* zinc-blende cadmium(II) sulfide(110) slab (F-43m, cubic), t_film = 10.3 Å: DFT (PBEsol) surface EA 4.4 eV; vs experiment: CdS (P63mc): surface electron affinity = 4.5 eV
* MgZn2O3 (I4/mmm), -0.75% uniaxial strain along [001]: DFT (PBEsol) elastic strain energy 0.403 meV per atom
* Li3Cu (Pm-3m): DFT (PBEsol) mean atomic volume 15 Å^3/atom
* spinel disodium tungstate: r²SCANh total magnetic moment per atom 0.0 μ_B/atom
* CdAl2PoTe3 (Cm), (001) surface: r²SCAN+rVV10 surface ionisation potential from a semi-local functional 4.89 eV, surface electron affinity (semilocal DFT) 3.28 eV
* hafnium ditelluride (P-3m1, trigonal): vdW-DF-C09 ρ0 × λ (∥ c) 74.03 10⁻¹⁶ Ω m²
* zirconium nitride chloride (Pmmn, orthorhombic): DFT (PBE) ρ_calc 3.44 g/cm^3, energy relative to competing phases 20 meV per atom, cohesive energy Ec 6.12 eV/atom
* hafnium titanate (P2/c, monoclinic): HSE06 hybrid DFT calculated minimum direct band gap 5.05 eV
* Ca2 P2 Zn1 (I4/mmm, tetragonal): PET-OMat-S (machine-learned potential) E_form -0.9 eV/atom
* Co2 Fe2 Rh1 (R-3m, rhombohedral): r2SCAN meta-GGA ρ_calc 9.12 g/cm^3, energy relative to competing phases 48 meV per atom, cohesive energy Ec 4.98 eV/atom, density of states at the Fermi level 0.48 per eV per atom
* Cd3 Nb1 (Pm-3m, cubic): r2SCAN meta-GGA mean atomic volume 19 Å^3/atom; vs experiment: volume = 18.72 Å³/atom (diffraction)
* wolframite-type iron(III) vanadate (P2/c, monoclinic): DFT (PBE) calculated minimum direct band gap 0.71 eV; vs experiment: FeVO4 (phase I, P-1): band gap = 2.1 eV
* In5 Li1 Te8 (P-42m, tetragonal): r²SCAN+rVV10 mean atomic volume 35 Å^3/atom
* Cu1 S2 Sc1 (P2_1/m, monoclinic): r2SCAN meta-GGA total magnetic moment per atom 0.0 μ_B/atom
* defect chalcopyrite CdGa2S4 (I-4): r²SCAN+rVV10 wavenumber of the lowest optical phonon at the Γ point 84 1/cm, highest phonon frequency at Γ with the non-analytical term correction 393 1/cm
* Ga2 La1 Pd2 (I4/mmm, tetragonal): DFT (PBE) average DOS within approximately ±0.2 eV of the Fermi level 0.784 states/eV per atom